DFT results

According to HSE06 with spin–orbit coupling, p-type carriers in orthorhombic LiTiO(PO₄) has a maximum PF/τ at room temperature of 13 ×10¹⁰ W/(m K² s), a maximum PF/τ at 600 K of 21 ×10¹⁰ W/(m K² s) and a maximum PF/τ at 900 K of 24 ×10¹⁰ W/(m K² s).
At the r2SCAN level, ScRhAu2 [I-4m2] shows an orbital-resolved DOS at EF for Sc 3d (eV⁻¹ per Sc atom) of 0.44, an orbital-resolved DOS at EF for Rh 4d (eV⁻¹ per Rh atom) of 0.54 and an orbital-resolved DOS at EF for Au 5d (eV⁻¹ per Au atom) of 0.070.
At the r²SCAN+rVV10 level, C₃H₆ClNO [#14] shows a ΔEf of -0.42 eV per atom.
According to r2SCAN, schafarzikite-type MgSb₂O₄ (T/K = 300) has a median mean free path of heat carriers of 33 nm, a median velocity of the phonons responsible for heat conduction of 2.3 km s⁻¹ and a median lifetime of heat-carrying phonons of 14 ps.
At the r²SCAN+rVV10 shifted to the HSE06 gap level, Cs2K2HgAs2 [R-3m] shows a refractive index n (λ → ∞) of 2.38, an electronic dielectric constant of 5.66, a 589 nm refractive index of 3.09, a double refraction at long wavelengths of 0.683, a birefringence Δn at 589 nm of 1.510 and an optical absorption edge at 1 μm⁻¹ (direct transitions only) of 1.98 eV.
At the r²SCAN+rVV10 level, a CrBr₃(0001) (R3̄)/ZnO(0001)B (P6₃mc) stack, lattice match 2 shows a work of separation of 0.524 J m-2 and a shortest interatomic distance across the interface of 2.47 angstrom.
At the r2SCAN level, Y2ScNiCu2Al3 [Amm2] shows a free-carrier plasma energy without interband screening of 3.91 eV, a lowest bare plasma energy over all polarisations of 3.14 eV, a lowest plasmon excitation energy of 14.59 eV, a −Re(ε)/Im(ε) at a wavelength of 633 nm of 0.02, a solar-weighted absorptance of an optically thick sample of 42 % and a T_lum (film thickness 10 nm) of 26 %.
At the optB86b-vdW level, Ag₂HgSnSe₄ [#121] shows a mean atomic volume of 28.3 Å³ per atom. As measured, Ag2HgSnSe4 (Pmn21) has a volume of 27.13 Å³/atom (diffraction).
At the r2SCAN level, La₄Ir₂Zn [#8] shows a density of states at the Fermi energy including spin-orbit interaction of 0.74 per eV per atom and a spin-orbit-corrected cohesive energy E_coh of 4.82 eV per atom.
According to r²SCANh, Ti₃SnPo₄O₁₆ [#5] has a calculated band gap including spin-orbit coupling of 2.98 eV and a ρ_calc of 7.81 g cm⁻³.
At the PBEsol level, LaRh₂Ga₂ [#129] shows a bulk elastic modulus of 129 GPa.
At the r²SCAN+rVV10 level, La4GaTeSe2 [P2/m] shows a shear elastic modulus of 30.5 GPa, a Young modulus of 78.6 GPa, a Poisson's ratio σ of 0.29, a ρ_calc of 6.22 g cm⁻³, a bulk modulus under hydrostatic loading of 62.6 GPa and an elastic anisotropy (universal index) of 2.9.
According to r2SCAN, a single antimony impurity atom in theta-CuAl₂ [#140] (remark: it replaces Al) has a solution enthalpy at the solid solubility limit of 1.46 eV, a solute relaxation volume of 10.0 Å³ per solute atom and a vacancy–solute binding energy at the most strongly binding neighbor site of 0.32 eV.
According to r2SCAN, Al₂CO [#166] (under an applied pressure of 12 GPa) (remark: without LO-TO splitting) has a top zone-centre optical mode of 846 cm^-1.
At the rVV10 level, BiSeCl [#11] shows a lowest Γ-point phonon frequency excluding acoustic modes (imaginary reported as negative) of 37.03 cm^-1.
According to r2SCAN, CsCl-type LuHg [Pm-3m] has a N(EF) of 0.52 per eV per atom.
At the PBEsol level, CdInGaSe₂Te₂ [#5] (uniaxial strain ∥ [001]: +2.4%, transverse dimensions constant) shows a lowest Γ-point phonon frequency excluding acoustic modes (imaginary reported as negative) of 48.38 cm^-1.
At the r²SCAN+rVV10 and r²SCAN level, ordered Mg₀.₂₅Cd₀.₇₅S [#215] shows a conduction-band Fröhlich electron–phonon coupling constant of 0.664, an electron polaron stabilization energy of 26 meV, an effective mass of the electron polaron of 0.22 m₀, a valence-band Fröhlich constant of 1.52, a binding energy E_pol of a hole polaron of 60 meV and a m* (hole polaron) of 1.5 m₀.
According to r2SCAN, Sc₂HfNiIr₂Al₃ [#38] has a bulk elastic modulus of 147 GPa.
At the r2SCAN level, Na₃Zn₂PtO₆ [#12] shows a nearest-neighbour bond length d(Pt–O) of 2.01 angstrom, a nearest-neighbour bond length d(Zn–O) of 2.12 angstrom and a nearest-neighbour bond length d(Na–O) of 2.33 angstrom.
According to r²SCAN+U, HgMnO₃ [#2] has an effective mass of electrons of 0.94 m₀.
At the r²SCAN+U level, Rb₂WCl₂F₄ [#12] shows a net magnetization of 0.00 μB/atom.
At the r2SCAN level, orthorhombic FeSi₂ shows a lattice parameter a of 9.814 angstrom, a length of lattice vector b of 7.704 angstrom, a unit-cell parameter c of 7.755 angstrom, a ρ_calc of 5.075 g cm⁻³, an average nearest-neighbor distance of 2.310 angstrom and a closest interatomic contact involving iron of 2.309 angstrom. Experiment gives it a = 9.877, b = 7.814, c = 7.83 Å (beta, orthorhombic, Cmce setting, powder XRD, on the paper's own axes) and a density of 4.74 g/cm³.
At the r2SCAN level, Eu2PdH4 [Pnma] shows an occupation n_5d per Eu atom of 1.4, a centre of gravity of the occupied Eu 5d states with respect to the top of the valence band of -3.76 eV, an occupation n_4f per Eu atom of 6.9, a centre of gravity of the occupied Eu 4f states with respect to the top of the valence band of -0.27 eV, an occupation n_4d per Pd atom of 9.3 and a centre of gravity of the occupied Pd 4d states with respect to the top of the valence band of -3.76 eV.
At the r2SCAN level, BaNi5P2 [Immm] shows a N(EF) of 0.70 per eV per atom.
According to r2SCAN, Cu2HfAl [P63/mmc] has a L* of 77, an a* coordinate in CIELAB color space of -2, a color parameter b* of 2 and a CIE 1976 a,b chroma of 2.
According to r2SCAN, Mg₃AuGa [#12] has a principal component of the electric field gradient at the gallium site of -3.78 ×10²¹ V/m², an asymmetry parameter of the electric field gradient at Ga of 0.69, a Ga quadrupolar coupling magnitude of 15.6 MHz and a highest zero-field quadrupole resonance frequency of the Ga nuclei of 8.43 MHz.
At the HSE06 level, interstitial C in amorphous Zr2Al2O7 (mean over sites) (remark: this method failed its lab check; a learned potential made the glass) shows a transition level (2+/0) above Ev of 3.45 eV, a transition level (2+/0) below Ec of 1.82 eV, a transition level (0/2−) above Ev of 3.59 eV, a transition level (0/2−) below Ec of 1.68 eV, a transition level (2−/4−) above Ev of 4.22 eV and a transition level (2−/4−) below Ec of 1.05 eV.
At the r2SCAN level, YbFe₂Si₂ [#139] shows a calculated band gap of 0.00 eV.
At the r²SCAN+rVV10 level, C₁₆H₁₀ClCuN₅O [#2] shows an E_hull of 311 meV/atom, a crystal binding energy relative to isolated atoms of 5.25 eV per atom and a ρ_calc of 1.85 g cm⁻³.
At the HSE06 with spin–orbit coupling level, ReNCl₄ [#79] shows an intrinsic conductivity per unit relaxation time (σ/τ) at T = 900 K of 0.00011 ×10¹⁸ per Ω m s.
At the r²SCAN+rVV10 level, SrCaCdBr₆ [#163] shows an effective mass of electrons of 0.50 m₀.